Computed values

- Ti2RuGa3 in P63/mmc: r2SCAN meta-GGA states at the Fermi level per eV per atom of its element (Ti 3d) 1.00, states at the Fermi level per eV per atom of its element (Ru 4d) 0.51, states at the Fermi level per eV per atom of its element (Ga 4s) 0.006, states at the Fermi level per eV per atom of its element (Ga 4p) 0.081
- ordered Hf0.8Zr0.2S2 in C2/m, 2D form, 2 layers: HSE06+D3 cleavage energy 0.25 J/m2
- orthorhombic SnSe in Pnma, Se antisite on the Sn site, in the growth that favours it most: r2SCAN+rVV10 with HSE06 band edges (remark: further charges may be stable) formation energy with Fermi level at valence band top (charge +2) 2.00 eV, formation energy with Fermi level at valence band top (charge 0) 1.74 eV, formation energy with Fermi level at valence band top (charge -1) 2.52 eV, formation energy with Fermi level at valence band top (charge -2) 3.07 eV
- YAlC in Cmcm: r2SCAN+D3(BJ) volume 16.2 Å³/atom
- Sc3Rh2In in P4/mmm: r2SCAN meta-GGA energy of formation -0.88 eV/atom
- Bi2S6O21 in P-1, interstitial H: HSE06 hybrid DFT transition level above valence band (+1/-1) 3.37 eV, transition level below conduction band (+1/-1) 2.65 eV
- wurtzite ZnO in P63mc, vacancy of Zn next to interstitial H: HSE06 hybrid DFT net spin moment (charge +1) 2 μB, net spin moment (charge 0) 1 μB, net spin moment (charge -1) 0 μB
- Cd(NH3)2B6O10N2H6(0 1 0) surface in Fdd2, H-terminated, with N beneath: r2SCAN+rVV10 surface energy 0.51 J/m2
- S in C2/c: PBEsol+D3 mean electron mass 0.38 m_e
- CaTc2F11 in I4/mcm: HSE06 hybrid DFT computed least direct gap 0.61 eV
- AuIn2PuO8 in C2/m: r2SCAN meta-GGA energy above hull 81 meV/atom, cohesive energy 4.48 eV/atom, density 8.24 g/cm³, formation energy with spin-orbit coupling -1.683 eV/atom
- Nb5Mo4Al in P4/mmm: r2SCAN meta-GGA absorption of a small sphere in water (400 to 700 nm) 11 μm²/μm³, absorption of a small sphere in water (700 to 1350 nm) 3.3 μm²/μm³
- Ge in P6/mmm: DFT (PBEsol) volume 18.4 Å³/atom; vs experiment: Ge (Fd-3m): volume = 22.63 Å³/atom (diffraction)
- Gd3WO6Cl3 in P63/m: r2SCAN meta-GGA net moment 1.62 μB/atom
- CaIr2Ge2 in I4/mmm: r2SCAN meta-GGA rms displacement along one axis at 0 K (Ca) 0.052 Å, rms displacement along one axis at 0 K (Ir) 0.029 Å, rms displacement along one axis at 0 K (Ge) 0.036 Å
- YbTcRhSi2 in I-4m2: r2SCAN meta-GGA resistivity times mean free path along worst axis 43.0 ×10⁻¹⁶ Ω m²
- La4Ag2ZnAl in R-3m: r2SCAN meta-GGA shear modulus 16.5 GPa, Young's modulus 44.7 GPa, Poisson ratio 0.35, density 6.48 g/cm³, hydrostatic bulk modulus 51.1 GPa, universal anisotropy index 2.2
- TiCoAl in P63/mmc: r2SCAN meta-GGA colour CIELAB (L*) 79, colour CIELAB (a*) 0.00, colour CIELAB (b*) -1, colour CIELAB (C*) 1
- VPdAu in Pmmm, -2% uniaxial strain along [001]: PET-OMat-S (machine-learned potential) energy relative to the unstrained cell 3.620 meV/atom, uniaxial stress, positive in tension -3.914 GPa
- Rb2MnI4 in I4/mmm: MACE-MPA-0 (machine-learned potential) volume 45.0 Å³/atom
- NaTcO(AsO4) in Pna21: r2SCAN meta-GGA energy of formation -1.64 eV/atom
- BiPdPtO6 in P-31c: r2SCAN meta-GGA electrons per atom (filled shells, Bi 6s) 1.6, band centre from the Fermi level (filled shells, Bi 6s) -8.90 eV, electrons per atom (filled shells, Bi 6p) 1.2, band centre from the Fermi level (filled shells, Bi 6p) -4.81 eV, electrons per atom (filled shells, Pd 4d) 7.8, band centre from the Fermi level (filled shells, Pd 4d) -4.23 eV
- NaBiTi2O6 in R3: DFT-LDA (remark: doubtful) hole mass (harmonic mean over directions) 2.334 m_e
- Tl4ThTe4 in C2/m, (20-3) surface: r2SCAN meta-GGA surface energy 0.11 J/m2
- Sr2CdB2O6 in C2/m: SevenNet-0 (machine-learned potential) volume 12.8 Å³/atom
- VP4O12 in P21: r2SCAN+U site moments (V) 0.81 μB
- LaPd3S4 in Pm-3n: r2SCAN meta-GGA rms displacement along one axis at 298 K (La) 0.086 Å, rms displacement along one axis at 298 K (Pd) 0.092 Å, rms displacement along one axis at 298 K (S) 0.084 Å
- TiAl2(10-10) surface in P63/mmc, 8.8 Å film: DFT (PBEsol) surface energy 1.67 J/m2
- Pt2Al3 in P-3m1, neutral Pt antisite on the Al site (11-fold site), 45-atom cell: SCAN density of states within about 0.4 eV of the Fermi level 0.235 states/eV per atom
- Au8In2Al in C2/m: r2SCAN meta-GGA resistivity times mean free path along worst axis 15.3 ×10⁻¹⁶ Ω m²
- ScInS3 in Cmc21, vanadium substitutional on Sc: r2SCAN+rVV10 with HSE06 band edges emission width at 300 K (hole capture at charge -1) 0.30 eV
- BaCu2Sn2 in P4/nmm: r2SCAN+D3(BJ) (remark: doubtful) density of states within about 0.2 eV of the Fermi level 0.529 states/eV per atom